Computed values

| compound | theory | result | experiment |
|---|---|---|---|
| interface between PtAl2 and ZnO(000-1) | DFT (r2SCAN) | interface energy per unit area -2.39 J/m² | - |
| AuCu3-type UTl3 | DFT (r2SCAN) | V/N 26.9 Å3/atom | volume = 25.54 Å³/atom (diffraction) |